DFT results

Task: estimate the SevenNet-0 (machine-learned potential) result for CsRb$_2$ReO$_4$ in P$\bar{4}$2c.
Answer: atomic volume 23 Å³ per atom

Q: What does r2SCAN give for Ba2Ir2BGe2 in C2/m?
A: The atomic volume is 23 Å³ per atom.

Q: What does r2SCAN give for CePt in Cmcm?
A: The atomic volume is 24 Å³ per atom.
Experiment gives it a volume of 23.78 Å³/atom (diffraction).

Q: What does HSE06 give for CsBaBi in P4/nmm?
A: The atomic volume is 56 Å³ per atom.

Q: What does r2SCAN give for Cu2Al2TeSe3 in C2?
A: The atomic volume is 23 Å³ per atom.

Q: What does r2SCAN+U give for MnGaTaO$_6$ in P4$_2$nm?
A: The atomic volume is 10 Å³ per atom.

Q: What does PET-OMat-S (machine-learned potential) give for Ag$_2$SnTiTe$_4$ in Fmm2?
A: The atomic volume is 35 Å³ per atom.

Task: estimate the PET-OMat-S (machine-learned potential) result for CoVRhSe$_4$ in Cm.
Answer: atomic volume 17 Å³ per atom

Task: estimate the r2SCAN result for rock salt yttrium monosulphide.
Answer: atomic volume 21 Å³ per atom
As measured, YS (Fm-3m) has a volume of 20.65 Å³/atom (diffraction).

Task: estimate the r2SCAN result for CaLa2Te3 in P-3m1.
Answer: atomic volume 34 Å³ per atom

Task: estimate the r2SCAN result for ScTiN$_2$ in P6$_3$/mmc.
Answer: atomic volume 10 Å³ per atom

Q: What does r2SCAN give for Ti$_6$MnSn$_2$ in P$\bar{6}$2m?
A: The atomic volume is 18 Å³ per atom.

Task: estimate the HSE06 result for Mg$_4$Mn$_4$Sn$_3$Ge in I4mm.
Answer: atomic volume 21 Å³ per atom

Q: What does r2SCAN give for fluorite-type terbium(IV) oxide (4f states included as valence states)?
A: The atomic volume is 12 Å³ per atom.
When it is measured, the volume is 11.81 Å³/atom (diffraction).

Task: estimate the r2SCAN result for Ti$_3$SnB in Pm$\bar{3}$m.
Answer: atomic volume 16 Å³ per atom

Q: What does r2SCAN+U give for Lu$_3$BiMo$_2$O$_{12}$ in P$\bar{1}$?
A: The atomic volume is 13 Å³ per atom.

Q: What does rVV10 give for Cd$_2$Al$_2$S$_2$Se$_3$ in P$\bar{3}$m1?
A: The atomic volume is 24 Å³ per atom.

Task: estimate the r2SCAN result for Ta$_3$Rh$_4$Cu in Pmma.
Answer: atomic volume 15 Å³ per atom

Task: estimate the PET-MAD-S 1.6 (machine-learned potential) result for CaMg$_5$P$_4$ in P$\bar{3}$m1.
Answer: atomic volume 20 Å³ per atom

Task: estimate the r2SCAN+U+rVV10 result for dirubidium manganese tetrachloride in I4/mmm.
Answer: atomic volume 29 Å³ per atom
In the lab, it shows a volume of 29.40 Å³/atom (diffraction).

Task: estimate the r2SCAN+rVV10 result for a random solid solution of Ga$_{0.622}$In$_{0.378}$Sb in F$\bar{4}$3m.
Answer: atomic volume 31 Å³ per atom

Task: estimate the r2SCAN+U result for MnAuF3 in I4/mmm.
Answer: atomic volume 17 Å³ per atom

Q: What does HSE06 give for PbSnSSe in R3m (+2.4% (0001) biaxial strain)?
A: The atomic volume is 28 Å³ per atom.

Task: estimate the r2SCAN result for AuTaO$_4$ in P4$_2$/mcm.
Answer: atomic volume 14 Å³ per atom